According to PBEsol, Pt substituting for Si in Ni3Si (space group Pm-3m) (1 in 8) has an a-axis lattice constant of 3.481 Å, a ⟨d_NN⟩ (dopant site, 12-fold coordination) of 2.519 Å and a change in average atomic volume of 1.786 %.

At the HSE06 level, Ga2AlBP4 (space group P3m1) shows an a-axis lattice constant of 3.690 Å, a c-axis length of 12.35 Å, a D_calc of 3.435 g cm⁻³, an average nearest-neighbor distance ⟨d_NN⟩ of 2.217 Å, a d_min(B–first shell) of 1.989 Å and a longest B bond length in the first coordination shell of 2.218 Å.

At the PBEsol level, Hf4TaW3Si4 (space group I-42m) (-0.75% equibiaxial strain in (001)) shows an a-axis lattice constant of 5.255 Å, a c-axis length of 14.40 Å, a D_calc of 13.02 g cm⁻³, an average nearest-neighbor distance ⟨d_NN⟩ of 2.660 Å, a d_min(Hf–first shell) of 2.711 Å and a longest Hf bond length in the first coordination shell of 2.724 Å.

According to r2SCAN, SnGeSi4 (space group I-4m2) (-0.75% biaxial strain in the (001) plane) has an a-axis lattice constant of 3.965 Å, a c-axis length of 17.15 Å, a D_calc of 3.741 g cm⁻³, an average nearest-neighbor distance ⟨d_NN⟩ of 2.409 Å, a d_min(Sn–first shell) of 2.548 Å and a longest Sn bond length in the first coordination shell of 2.548 Å.

According to PBEsol, In2AlGaSe4 (space group P1) has an a-axis lattice constant of 6.178 Å, a unit cell dimension b of 6.265 Å, a c-axis length of 6.819 Å, a D_calc of 5.200 g cm⁻³ and an average nearest-neighbor distance ⟨d_NN⟩ of 2.570 Å.

At the r2SCAN level, Zr6PtGe2 (space group P31m) shows an a-axis lattice constant of 7.627 Å and a c-axis length of 3.644 Å.

According to RPBE, UN (uranium(III) nitride) (space group Fm-3m) has an a-axis lattice constant of 4.897 Å. Measurements on it find a = 4.88 Å (face-centred cubic).

At the r2SCAN0 level, MgNb2O6 (space group Pbcn) shows an a-axis lattice constant of 14.141 Å, a unit cell dimension b of 5.668 Å and a c-axis length of 4.998 Å. In experiments on MgNb2O6 (Pbcn), a = 14.188, b = 5.7, c = 5.033 Å (diffraction, on the paper's own axes).

According to PBE, cubic Laves phase cerium dialuminide has an a-axis lattice constant of 7.959 Å. Measurements on it find a = 8.05 Å (diffraction).

According to r2SCAN+D3(BJ), Zr3Ti2S10 (space group P-1) has an a-axis lattice constant of 3.578 Å, a unit cell dimension b of 6.814 Å and a c-axis length of 13.64 Å.

According to r2SCAN+D3(BJ), 2H-tungsten(IV) sulfide has an a-axis lattice constant of 3.169 Å and a c-axis length of 12.39 Å. When it is measured, a = 3.154 Å (2H).

According to r2SCAN, Cs2TeCl4I2 (space group I4/m) has an a-axis lattice constant of 8.038 Å and a c-axis length of 10.53 Å.

According to r2SCAN, L12 CoPt3 has an a-axis lattice constant of 3.871 Å, a D_calc of 18.45 g cm⁻³, an average nearest-neighbor distance ⟨d_NN⟩ of 2.737 Å, a d_min(Pt–first shell) of 2.737 Å and a longest Pt bond length in the first coordination shell of 2.737 Å. When CoPt3 (Pm-3m) is measured, a = 3.831 Å (Cu3Au (L1_2) type, ordered at 700 C).

According to r2SCAN, a substitutional Sr impurity at the vanadium site (Sr_V) in t-lanthanum orthovanadate (substituted fraction x = 1/6) has an a-axis lattice constant of 7.501 Å, a c-axis length of 6.670 Å, a ⟨d_NN⟩ (dopant site, 4-fold coordination) of 2.358 Å and a change in average atomic volume of 2.605 %.

At the r2SCAN level, Sc3Ir2Sn (space group P4/mmm) shows an a-axis lattice constant of 3.146 Å, a c-axis length of 11.40 Å, a D_calc of 9.390 g cm⁻³, an average nearest-neighbor distance ⟨d_NN⟩ of 2.836 Å and an average bond length from Ir to its 13 closest atoms of 2.946 Å.

According to r2SCAN, Cu4InSb (space group F-43m) has an a-axis lattice constant of 7.171 Å, a D_calc of 8.840 g cm⁻³, an average nearest-neighbor distance ⟨d_NN⟩ of 2.678 Å and an average bond length from Cu to its 6 closest atoms of 2.535 Å.

At the r2SCAN level, a substitutional Hg impurity at the In site (Hg_In) (next to 4 Hf, 4 In and 4 Mg) in MgHf2In3 (space group P4/mmm) (doped with 8.33% mercury) (remark: doubtful: differences from other cells or methods may come from unequal k-meshes, smearings or other settings) shows an a-axis lattice constant of 3.118 Å and a c-axis length of 13.25 Å.

At the r2SCAN level, CaCuBi (space group P4/nmm) shows an a-axis lattice constant of 4.578 Å, a c-axis length of 6.975 Å, a D_calc of 7.102 g cm⁻³ and an average nearest-neighbor distance ⟨d_NN⟩ of 2.894 Å.

According to r2SCAN, a substitutional Ru impurity at the W site (Ru_W) in delta-tungsten mononitride (substituted fraction x = 1/18) has an a-axis lattice constant of 2.856 Å, a c-axis length of 2.915 Å, a ⟨d_NN⟩ (dopant site, 6-fold coordination) of 2.356 Å and a change in average atomic volume of 0.464 %.

According to r2SCAN, PbTi3O7 (space group P2_1/m) has an a-axis lattice constant of 6.611 Å, a unit cell dimension b of 3.814 Å, a c-axis length of 10.77 Å, a D_calc of 5.718 g cm⁻³, an average nearest-neighbor distance ⟨d_NN⟩ of 1.913 Å and a lattice parameter β (conventional cell) of 98.19 °. In the lab, it shows a density of 5.79 g/cm³ (monoclinic).

According to LDA, InF3 (indium trifluoride) (space group R-3c) has an a-axis lattice constant of 5.084 Å and a c-axis length of 14.561 Å. Experimentally, it has a = 5.419, c = 14.43 Å (VF3 type).

At the r2SCAN level, GaAl4PAs4 (space group Imm2) shows an a-axis lattice constant of 3.986 Å, a unit cell dimension b of 19.92 Å, a c-axis length of 5.630 Å, a D_calc of 3.776 g cm⁻³, an average nearest-neighbor distance ⟨d_NN⟩ of 2.422 Å and a d_min(Ga–first shell) of 2.402 Å.

According to r2SCAN, InAl3B2P6 (space group P3m1) has an a-axis lattice constant of 3.683 Å, a c-axis length of 18.71 Å, a D_calc of 3.047 g cm⁻³ and an average nearest-neighbor distance ⟨d_NN⟩ of 2.208 Å.

At the r2SCAN level, GaAl2N3 (space group I4/mmm) (+1.6% biaxial strain in the (001) plane) shows an a-axis lattice constant of 2.947 Å, a c-axis length of 12.16 Å, a D_calc of 5.212 g cm⁻³, an average nearest-neighbor distance ⟨d_NN⟩ of 2.006 Å, a d_min(Ga–first shell) of 2.060 Å and a longest Ga bond length in the first coordination shell of 2.084 Å.